Task: estimate the DFT (PBEsol) result for zincblende cadmium telluride (biaxially strained by +1.5% in the (001) plane).
Answer: min. optical phonon freq. at Γ (imag. as negative) 138.2 1/cm, lattice thermal conductivity (κxx + κyy + κzz)/3 at 300 K 6.572 W/(m K), κL (⊥ c, 300 K) 6.636 W/(m K), c-axis phonon thermal conductivity κph at T = 300 K 6.444 W/(m K) and average lattice thermal conductivity of the isotopically pure crystal at 300 K 6.717 W/(m K)
In the lab, unstrained CdTe (F-43m) shows a thermal conductivity of 6.3 W/(m K). In the lab, unstrained CdTe (sphalerite, F-43m) shows a thermal conductivity of 5.85 W/(m K) (300 K).

Q: What does r2SCAN+rVV10 give for monoclinic BePO3F in P21?
A: The energy relative to the most stable decomposition products is 18 meV atom⁻¹.

Q: What does r2SCAN+rVV10 give for Na3Al7P8 in P3m1?
A: The cell volume per atom is 21 Å³ per atom.

Task: estimate the Boltzmann equation in r2SCAN result for orthorhombic CsUO3I in Cmcm (temperature: 300).
Answer: BTE-calculated mean phonon thermal conductivity κph at 300 K using the r²SCAN functional 0.98 W/(m K)

Task: estimate the DFT (r2SCAN) result for rhombohedral PtAu3 in R-3m.
Answer: calculated density 19.33 g/cc, energy relative to the most stable decomposition products 10 meV atom⁻¹, cohesive energy 3.98 eV atom⁻¹ and density of states at the Fermi level 0.37 per eV per atom

Q: What does DFT (PBEsol) give for beta-lead fluoride?
A: The cell volume per atom is 17 Å³ per atom.
Experimentally, it has a volume of 17.38 Å³/atom (diffraction).

Task: estimate the DFT (PBE) result for orthorhombic ordered Hf0.75Zr0.25O2 in Amm2 (remark: doubtful).
Answer: hole conductivity effective mass (directional harmonic mean) 1.216 m0

Q: What does RPBE give for the cubic MgPd2Pb(110) surface in Fm-3m?
A: The RPBE adsorption energy of O is 0.47 eV, the RPBE adsorption energy of CO is -0.79 eV and the RPBE adsorption energy difference ΔE_O − ΔE_CO is 1.25 eV.

Task: estimate the DFT (PBEsol) result for the tetragonal PrPd5Cu2(001) surface in I4/mmm.
Answer: surface energy σ 1.7 J/m²

Q: What does DFT (r2SCAN) give for triclinic Sc4Se4S in P-1?
A: The calculated density is 4.50 g/cc, the energy relative to the most stable decomposition products is 4 meV atom⁻¹, the cohesive energy is 5.24 eV atom⁻¹ and the density of states at the Fermi level is 0.40 per eV per atom.

Task: estimate the DFT (PBEsol) result for NaAsCO in R3m.
Answer: electron effective mass m* 0.64 m0

Q: What does DFT (PBEsol) give for Ti2HfC3 in I4/mmm (on the lattice of Ti2VC3)?
A: The average DOS within approximately ±0.2 eV of the Fermi level is 0.124 states/eV per atom.